Simulation summary

yavapaiite-type BaZr(PO₄)₂, holes in the valence band | r²SCAN with spin–orbit coupling | peak thermoelectric power factor per relaxation time at 300 K: 15 ×10¹⁰ W/(m K² s) | peak thermoelectric power factor per relaxation time at 600 K: 25 ×10¹⁰ W/(m K² s) | peak thermoelectric power factor per relaxation time at 900 K: 28 ×10¹⁰ W/(m K² s)
intermetallic CaLa₅In₄ [P4/mmm, No. 123] | r²SCAN | formation energy: -0.49 eV/atom
InClBr₂ [C2, No. 5], 2D sheet, 3 ML | rVV10 | cleaving energy: 0.24 J m⁻²
Tl₂TcCl₄F₂ [C2/m, No. 12] | r²SCAN+rVV10 shifted to the HSE06 gap | RI at 589 nm (45° from the c axis): 2.01 | refractive index along the b axis at 589 nm: 2.21 | index of refraction at 589 nm along a principal axis tilted 34° from a: 2.28
C₆H₁₀Cl₆O₂ [P2₁/c, No. 14] | r²SCAN+rVV10 | B/G ratio: 2.14 | compressional wave velocity: 3.12 km/s | transverse sound velocity: 1.67 km/s | average sound speed v_avg: 1.87 km/s | Debye temperature (Θ_D): 238 K | minimum lattice thermal conductivity: 0.66 W/mK
Sr₄GeP [P4/mmm, No. 123] | r²SCAN | magnetic moment on the strontium atom: 0.04 μ_B
Nd₂FeCoO₆ (neodymium iron cobalt oxide) [P4/mmm, No. 123], at p = 15 GPa | revTPSS (remark: doubtful: the cells may be in different spin or electronic states, so their differences needn't come from the stated change) | net spin moment: 0.91 μB/atom
SrPt₄P₆ (strontium platinum phosphide) [C2/c, No. 15], conduction electrons | r²SCAN with spin–orbit coupling (remark: The undoped crystal's own electrons and holes change the coefficient by 10 μV/K or more up to 10¹⁸ per cm³ at 600 K and up to 10¹⁹ at 900 K, and the second set's often at heavier doping and lower temperature too. Those values hang on the gap, and on giving electrons and holes the same relaxation time. r2SCAN usually makes a gap too narrow. HSE06 gives these bands a gap of 0.84 eV) | maximum PF/τ at 300 K with a Seebeck coefficient of at least 100 μV/K in magnitude: 5.5 ×10¹⁰ W/(m K² s) | maximum PF/τ at 600 K with a Seebeck coefficient of at least 100 μV/K in magnitude: 18 ×10¹⁰ W/(m K² s)
HfSTe [P6₃mc, No. 186] | HSEsol (remark: doubtful) | calculated minimum direct band gap: 1.080 eV
PbCl2-type CdF₂, +3% biaxial strain parallel to (010) | SevenNet-l3i5+D3(BJ) (machine-learned potential) | V/N: 12.8 A^3/atom [measured: unstrained CdF2 (Fm-3m): volume = 13.03 Å³/atom (diffraction)]
LaTaO₄ (lanthanum tantalum oxide) [P2/c, No. 13] | GGA-PBEsol | mean separation ⟨d⟩ between lanthanum and its 8 closest neighbors: 2.490 Å
Ba₂ThZrO₆ (barium thorium zirconium oxide) [P2₁/c, No. 14] | r²SCAN | net spin moment: 0.00 μB/atom
intermetallic Mg₃Sn₅ [Pmmm, No. 47], same cell size and shape as In₃Sn₅ | r²SCAN | average nearest-neighbor distance: 3.217 Å | mean bond length between the Mg site and its 12 nearest neighbours: 3.365 Å
sillenite-type Bi₁₂O₁₆(PO₄) | r²SCAN | total DOS at the Fermi energy calculated with SOC: 0.17 per eV per atom
Li₂BaSiO₄ [P6₃cm, No. 185] | r²SCAN | rms displacement of O along c at 298 K: 0.101 Å | O RMS displacement ⊥ c at 298 K: 0.101 Å
SrZn₂O₃ (strontium zinc oxide) [Immm, No. 71] | a hybrid's calculation of manganese's light (HSE06 ΔSCF on r²SCAN+U's structure, scaled to measurement) | luminescence energy of divalent manganese: 1.578 eV